Computed values

Lu6AlGaO12 in R-3 by PBE -> hole mass (harmonic mean over directions) 1.996 m_e
orthorhombic ordered Ba0.5Sr0.5Al3 in Pmm2 by r²SCAN -> magnetic moment 0.00 μB per atom
ScLiGe in P63mc by SevenNet-l3i5 (machine-learned potential) (remark: doubtful) -> formation energy -0.64 eV per atom
Heusler ScNi2Sn in Fm-3m by r²SCAN -> density of states within about 0.2 eV of the Fermi level 0.600 states/eV per atom, mean Fermi velocity 3.914 10⁵ m/s
rhombohedral LiYSe in R-3m by r²SCAN (remark: the magnetic order is undecided) -> largest atomic moment 0.29 μB, magnetisation 0.14 T, size of the spin polarisation at Fermi level 76 %, lead of parallel spins over the best other order 0.0 meV per magnetic atom
cubic BaF2 in Fm-3m, -1% biaxial strain in the (111) plane by B3LYP -> calculated smallest direct gap 9.259 eV; vs measured: unstrained BaF2 (Fm-3m): smallest direct gap = 11.0 eV (far-UV reflectance)
HgIn2Se4 in I-42m by r²SCAN -> density 6.08 g/cm³, energy above competing phases -27 meV/atom, cohesive energy 2.79 eV/atom; vs measured: HgIn2Se4 (defect chalcopyrite, I-4): density = 6.3 g/cm³
In4AsSb3 in P-43m by PET-OMat-S (machine-learned potential) -> volume 34.8 Å³ per atom
tetragonal TiMoAl2 in I4/mmm by PET-OMat-S (machine-learned potential) -> formation energy -0.31 eV per atom
monoclinic CsAu(IO3)4 in C2 by DD-r2SCANH with spin-orbit coupling -> calculated band gap 4.46 eV; vs measured: band gap = 2.6 eV
tetragonal Cu6InSn in P4/mmm, -0.5% (001) biaxial strain by PET-OMAD-S (machine-learned potential) -> energy relative to the unstrained cell 0.234 meV/atom, mean in-plane stress, positive in tension -0.557 GPa
tetragonal KMnTe2 in I-4m2 by r²SCAN -> volume 33.6 Å³ per atom